Simulation summary

PbGeSeTe in R3m was studied in DFT (LDA), where its mean atomic volume equals 26.4 Å³ per atom. Within DFT-r2SCAN, BCLi in #194 is found to have a mean atomic volume of 7.6 Å³ per atom. CoGa2Ru in #123 was studied in PET-OMAD-S (machine-learned potential), where its mean atomic volume equals 12.5 Å³ per atom. Within DFT-PBE, As4K2Ni3 in #69 is found to have a mean atomic volume of 23.2 Å³ per atom. Within DFT-r2SCAN, Ru in #225 is found to have a mean atomic volume of 13.6 Å³ per atom. As measured, Ru (P63/mmc) has a volume of 13.55 Å³/atom (diffraction). Within DFT (LDA), MgZnO2 in P3m1 is found to have a mean atomic volume of 11.3 Å³ per atom. Within DFT-r2SCAN, Hg2O4W in #15 is found to have a mean atomic volume of 16.4 Å³ per atom. CaO8V2Zr in #119 was studied in DFT-r2SCAN, where its mean atomic volume equals 12.6 Å³ per atom. 2H-Te2W in #194 was studied in rev-vdW-DF2, where its mean atomic volume equals 25.5 Å³ per atom. Within vdW-DF-cx, B2 AuMg (ε_[001] = -1.6%, uniaxial) is found to have a mean atomic volume of 17.4 Å³ per atom. Experimentally, unstrained AuMg (Pm-3m) has a volume of 17.48 Å³/atom (diffraction). CdHg3S4 in Cm was studied in PET-OMAD-S (machine-learned potential), where its mean atomic volume equals 25.2 Å³ per atom. Within DFT-PBEsol, CaF2 in Fm-3m (-1% biaxial strain in the (111) plane) is found to have a mean atomic volume of 13.2 Å³ per atom. Experimentally, unstrained CaF2 (Fm-3m) has a volume of 13.59 Å³/atom (diffraction). Within DFT-PBE, AsLi10Si2 in #187 is found to have a mean atomic volume of 17.1 Å³ per atom. Within DFT-r2SCAN, Be3CaO4 in #5 is found to have a mean atomic volume of 10.1 Å³ per atom. B2 AlRu was studied in PET-OMat-S (machine-learned potential), where its mean atomic volume equals 13.6 Å³ per atom. As measured, it has a volume of 13.39 Å³/atom (diffraction). NaSbF6 in Fm-3m (at 1.5 GPa) was studied in DFT (LDA), where its mean atomic volume equals 16.6 Å³ per atom. As measured, NaSbF6 (Fm-3m) at ambient pressure has a volume of 17.13 Å³/atom (diffraction). hexagonal B2Ti (ε_[1-100] = -1.2%, uniaxial) was studied in DFT-PBEsol, where its mean atomic volume equals 8.3 Å³ per atom. When unstrained B2Ti (P6/mmm) is measured, the volume is 8.55 Å³/atom (diffraction). Within r2SCAN+rVV10, Ba5Cd2Li4S9 in #160 is found to have a mean atomic volume of 25.9 Å³ per atom. Within DFT (LDA), A15 SnV3 in #223 is found to have a mean atomic volume of 14.3 Å³ per atom. When it is measured, the volume is 14.99 Å³/atom (diffraction). rock-salt NaF in Fm-3m was studied in DFT-PBEsol, where its mean atomic volume equals 12.5 Å³ per atom. Experiment gives NaF (Fm-3m) a volume of 12.49 Å³/atom (341 K, diffraction). Cl10Cu3K2Tl4 in #25 was studied in r2SCAN+rVV10, where its mean atomic volume equals 24.7 Å³ per atom. CGe in #166 (ε_[0001] = +2.4%, uniaxial) was studied in PET-OMAD-S (machine-learned potential), where its mean atomic volume equals 12.5 Å³ per atom. FeGeTa in #62 was studied in DFT-r2SCAN, where its mean atomic volume equals 14.5 Å³ per atom. Within DFT-r2SCAN, C2HfTi in #129 is found to have a mean atomic volume of 11.4 Å³ per atom.